Simulation summary

## C5H6N2OSe (P21/c)
r2SCAN+rVV10 results
average volume per atom: 10.0 Å3/atom
experiment: volume = 10.35 Å³/atom (120 K, diffraction)

## La2Pd2Zn (P4/mbm)
r2SCAN meta-GGA results
Zn 3d electron count per atom (filled states): 10
centroid of the occupied Zn 3d PDOS (E$_{F}$ = 0): -7.05 eV

## Cs(C$_{2}$HO$_{4}$)(C$_{2}$H$_{2}$O$_{4}$)·2H$_{2}$O (P$\bar{1}$, #2)
r2SCAN+rVV10 results
elastic constant C$_{44}$: 16.3 GPa
elastic constant C$_{55}$: 5.9 GPa
elastic constant C$_{66}$: 9.8 GPa
elastic constant C$_{14}$: -1.5 GPa
elastic constant C$_{15}$: 0.1 GPa
elastic constant C$_{16}$: 6.0 GPa

## Ba$_{2}$Fe$_{2}$O$_{5}$ (barium iron oxide) (C2/c, #15)
r2SCAN+U results
magnetic moment per atom: 0.00 μB per atom

## C$_{8}$H$_{24}$O$_{12}$Si$_{8}$ (R$\bar{3}$, #148)
HSE06 hybrid DFT results
calculated electronic band gap: 7.44 eV

## Zn$_{2}$PN$_{3}$ (Cmc2$_{1}$, #36), +2.4% uniaxial strain along [100], other dimensions held
r2SCAN meta-GGA results
electron effective mass: 0.32 m0

## AuSr$_{2}$AsO$_{6}$ (C2/m, #12), -1.5% biaxial strain in the (010) plane
HSE06 hybrid DFT results
cell parameter a: 10.49 Å
b: 5.336 Å
lattice parameter c: 4.977 Å
density ρ: 6.976 g/cm^3
mean nearest-neighbor separation: 1.971 Å
d$_{min}$(As–first shell): 1.764 Å

## intermetallic MgAg$_{12}$In$_{3}$ (P4/mmm, #123)
r2SCAN meta-GGA results
B$_{0}$: 92 GPa

## beta-RuP$_{4}$ (P$\bar{1}$, #2)
HSE06 hybrid DFT results
calculated lowest direct bandgap: 2.13 eV
experiment: band gap = 0.64 eV (h, triclinic, powder, 400 to 550 K, thermal gap, twice the resistivity activation energy, resistivity vs temperature)

## Cu4Ca2SiGeS8 (Amm2)
SevenNet-l3i5 (machine-learned potential) results
B$_{0}$: 59 GPa

## EuZnSbF (P4/nmm)
r2SCAN meta-GGA results
calculated electronic band gap: 0.09 eV

## intermetallic Ca$_{3}$Ag$_{2}$ (Immm, #71)
HSE06 hybrid DFT results
calculated electronic band gap: 0.00 eV

## In (001)/Ti$_{8}$C$_{5}$ (01$\bar{1}$5) stack, fit 2
r2SCAN+rVV10 results
work of separation W$_{sep}$: 2.60 J/m2
minimum distance across the interface d$_{min}$: 2.35 Å
junction contact potential: 0.285 eV

## ordered Ga$_{0.25}$Al$_{0.75}$N (P$\bar{4}$3m, #215), at 20 GPa
HSE06 hybrid DFT results
calculated electronic band gap: 4.75 eV
experiment: Ga0.25Al0.75N (alloy, wurtzite, P63mc): band gap = 5.25 eV (film, 300 K, deep-UV photoluminescence)

## intermetallic Ti$_{2}$In (P6$_{3}$/mmc, #194)
DFT-LDA results
lowest ω$_{opt}$(Γ) (< 0 if imaginary): 53.12 cm⁻¹

## intermetallic Zr$_{3}$NiAu$_{2}$Zn$_{3}$ (P$\bar{6}$2m, #189)
r2SCAN meta-GGA results
modulus of elasticity in shear: 39.6 GPa
elastic modulus: 108 GPa
Poisson's ratio (μ): 0.37
density ρ: 9.82 g/cm^3
inverse volume compressibility: 138 GPa
A^U: 3.2

## hexagonal MoS$_{2}$ (0001) on a Lu$_{2}$Si$_{2}$O$_{7}$ (110) substrate
r2SCAN+rVV10 with HSE06 band edges results
valence band offset E$_{v}$(MoS$_{2}$) − E$_{v}$(Lu$_{2}$Si$_{2}$O$_{7}$): 2.47 eV
conduction band offset E$_{c}$(MoS$_{2}$) − E$_{c}$(Lu$_{2}$Si$_{2}$O$_{7}$): -2.81 eV

## InRh$_{4}$S$_{8}$ (indium rhodium sulfide) (F$\bar{4}$3m, #216)
r2SCAN meta-GGA results
elastic constant C$_{11}$: 97.1 GPa
elastic constant C$_{12}$: 69.2 GPa
elastic constant C$_{44}$: 29.7 GPa

## La3Cu2Sn2 (Immm), (100) surface, 6.6 Å film
r2SCAN+D3(BJ)-ATM results
calculated electronic band gap: 0.00 eV

## CdN6 (C2), -1.2% uniaxial strain along [100]
r2SCAN+SOC results
strain energy E$_{s}$: 0.207 meV atom⁻¹
uniaxial stress (+ tensile, − compressive): -0.364 GPa

## CaLa$_{2}$NpN$_{4}$ (calcium lanthanum neptunium nitride) (Fmm2, #42)
r2SCAN meta-GGA results
magnitude of C$_{Q}$(La): 18.8 MHz
maximum lanthanum nuclear quadrupole resonance (NQR) frequency: 3.77 MHz

## PtSnTe (platinum tin telluride) (Pca2$_{1}$, #29), holes
HSE06 + SOC results
Seebeck coefficient at 900 K and a carrier concentration of 1e+18 cm⁻³: 73 uV/K
Seebeck coefficient at 900 K and a carrier concentration of 1e+19 cm⁻³: 112 uV/K
Seebeck coefficient at 900 K and a carrier concentration of 1e+20 cm⁻³: 242 uV/K
Seebeck coefficient at 900 K and a carrier concentration of 1e+21 cm⁻³: 120 uV/K

## CuZn3O(PO4)2 (C2/m), (110) surface, ending in O over O, from the bulk band edges
r2SCAN meta-GGA results
surface ionization potential (IP): 7.06 eV

## Mg4ON2 (Fd-3m)
r2SCAN+rVV10 results
density ρ: 2.76 g/cm^3
energy above the convex hull of competing phases: 115 meV atom⁻¹
atomization energy per atom: 4.25 eV per atom

## KAlF$_{4}$ (potassium aluminum fluoride) (P2$_{1}$/m, #11), at 300 K
r2SCAN meta-GGA results
lattice heat conductivity: 3.5 W m-1 K-1
isotopically pure κ$_{ph}$: 3.5 W m-1 K-1
lattice thermal conductivity κ$_{L}$ for 100 nm grains: 3.2 W m-1 K-1
lattice contribution to the thermal diffusivity: 1.4 mm²/s
volumetric heat capacity at constant volume: 2.46 MJ/(m³ K)
mode-heat-capacity-weighted average anharmonic linewidth as a percentage of frequency: 3.9

## C16H22N4NiO10S2 (P-1)
r2SCAN+rVV10 results
magnetic moment at the Ni site: 1.68 μ_B

## Hg$_{3}$Cd$_{4}$S$_{6}$Se (R3m, #160)
DFT (PBEsol) results
average volume per atom: 25.4 Å3/atom

## β-AlLiH$_{4}$
r2SCAN+rVV10 results
energy above the convex hull: 35 meV atom⁻¹
atomization energy per atom: 2.65 eV per atom
density ρ: 1.20 g/cm^3
experiment: AlLiH4 (P21/c): cohesive energy = 1472.7 kJ/mol (298.15 K, atomisation enthalpy at 298 K), density = 917 kg/m³, or 0.917 g/cm³ (298 K)

## Cs$_{2}$Rb$_{3}$KI$_{6}$ (cesium rubidium potassium iodide) (C2/m, #12)
r2SCAN+rVV10 results
phonon contribution to the Helmholtz free energy (T = 50 K): 8 meV atom⁻¹
phonon contribution to the Helmholtz free energy (T = 100 K): -5 meV atom⁻¹
phonon contribution to the Helmholtz free energy (T = 200 K): -48 meV atom⁻¹
phonon contribution to the Helmholtz free energy (T = 298 K): -102 meV atom⁻¹
phonon contribution to the Helmholtz free energy (T = 600 K): -315 meV atom⁻¹
phonon contribution to the Helmholtz free energy (T = 1000 K): -657 meV atom⁻¹

## intermetallic Ca$_{3}$Cu$_{7}$Ga$_{2}$ (R$\bar{3}$m, #166)
r2SCAN meta-GGA results
volume-normalized absorption cross section of a small nanosphere in water (400–700 nm): 27 μm²/μm³
volume-normalized absorption cross section of a small nanosphere in water (700–1350 nm): 3.6 μm²/μm³

## Rh$_{6}$LaGe$_{3}$Si (P$\bar{6}$m2, #187)
r2SCAN meta-GGA results
spectral reflectance R(λ) at 450 nm: 51 %
spectral reflectance R(λ) at 550 nm: 51 %
spectral reflectance R(λ) at 633 nm: 56 %
spectral reflectance R(λ) at 650 nm: 57 %

## Fm-3m TaN(100) on I41/amd HfSiO4(110)
r2SCAN+rVV10 results
minimum distance across the interface d$_{min}$: 2.12 Å
interfacial dipole energy: -0.471 eV